DFT results

Within r2SCAN, ZrNi5 [P6/mmm] is found to have a formation energy of -0.27 eV atom⁻¹. In experiments on ZrNi5 (F-43m), the formation enthalpy is -210 kJ/mol. Within vdW-DF-cx, SnCu2Sb [P-6m2] is found to have a formation energy of 0.06 eV atom⁻¹. ZrNTe [R-3m] was studied in r2SCAN, where its formation energy equals -1.32 eV atom⁻¹. magnesium antimonide [P-4m2] was studied in r2SCAN, where its formation energy equals -0.49 eV atom⁻¹. Experimentally, Mg3Sb2 (hexagonal, P-3m1) has a formation enthalpy of -300 kJ/mol (298 K). Within r2SCAN+U, Ag2NiFeO4 [C2/m] is found to have a formation energy of -0.96 eV atom⁻¹. Within r2SCAN, Lu2NbRuOs2 [P4/mmm] is found to have a formation energy of -0.43 eV atom⁻¹. Within PBE, selenium [P-3m1] is found to have a formation energy of 0.17 eV atom⁻¹. Experiment gives Se (P21/c) a formation enthalpy of 2.151 kJ/mol (0 K, evaluated calorimetry). ThSbTe2 [Cmcm] was studied in PBEsol, where its formation energy equals -0.85 eV atom⁻¹. Within r2SCAN, Th3Fe4Si4 [I4/mmm] is found to have a formation energy of -0.51 eV atom⁻¹. B2 lead(II) sulfide was studied in r2SCANh, where its formation energy equals -0.39 eV atom⁻¹. In the lab, PbS (Fm-3m) shows a formation enthalpy of -100 kJ/mol (298 K). Within PET-OMAD-S (machine-learned potential), TiAgAl2 [P4/mmm] is found to have a formation energy of -0.32 eV atom⁻¹. HfZrCSi [P4/mmm] was studied in SevenNet-0 (machine-learned potential), where its formation energy equals -0.33 eV atom⁻¹. Within PBEsol, ZrRuNiSi2 [I-4m2] is found to have a formation energy of -0.84 eV atom⁻¹. Within optB88-vdW, AgCuRu [P3m1] is found to have a formation energy of 0.33 eV atom⁻¹. Within r2SCAN+rVV10, Cs2LiScI6 [P-3m1] is found to have a formation energy of -1.61 eV atom⁻¹. Within r2SCAN+U, LiMn3O3F [Amm2] is found to have a formation energy of -2.17 eV atom⁻¹. Al3Ga3P2As4 [Cm] was studied in PBE (remark: doubtful: it includes the strain energy of another functional's geometry), where its formation energy equals -0.44 eV atom⁻¹. Cr3O5 [P-1] was studied in r2SCAN+U, where its formation energy equals -2.20 eV atom⁻¹. Within PBE, RuCu2Al [F-43m] is found to have a formation energy of -0.16 eV atom⁻¹. LiCoF4 [Cmmm] (NSP calculation) was studied in r2SCAN+U, where its formation energy equals -2.44 eV atom⁻¹. Li2CdSiTe4 [I-42m] was studied in HSE06, where its formation energy equals -0.64 eV atom⁻¹. Within r2SCAN, Y2SnSbTe2 [P-4m2] is found to have a formation energy of -1.20 eV atom⁻¹. Within r2SCAN, Li2TaNbO4 [P-6m2] is found to have a formation energy of -2.54 eV atom⁻¹. Within vdW-DF-cx, NaSn2Sb2 [R-3m] is found to have a formation energy of -0.15 eV atom⁻¹. Within MS2, Mg2AgRh [Fm-3m] is found to have a formation energy of -0.33 eV atom⁻¹. Within r2SCAN+D4, AgI [P63/mmc] is found to have a formation energy of -0.24 eV atom⁻¹. Measurements on AgI (hexagonal, P63mc) find a formation enthalpy of -14.9 kcal/mol. Within LAK, Mg2BeP2 [P-4m2] is found to have a formation energy of -0.37 eV atom⁻¹. K2PdTe2 [Immm] was studied in r2SCAN, where its formation energy equals -0.95 eV atom⁻¹. Within r2SCAN, Ba2Al5Si3 [P4mm] (NSP calculation) is found to have a formation energy of -0.30 eV atom⁻¹. Within PBE, La3Ge3Br2 [C2/m] is found to have a formation energy of -1.25 eV atom⁻¹. Within r2SCAN, NaHg [I4/mmm] is found to have a formation energy of -0.26 eV atom⁻¹. When NaHg (phase not stated) is measured, the formation enthalpy is -11.3 kcal/mol, or -0.245 eV/atom (298 K). Zr6OsPb2 [P-62m] was studied in r2SCAN, where its formation energy equals -0.36 eV atom⁻¹.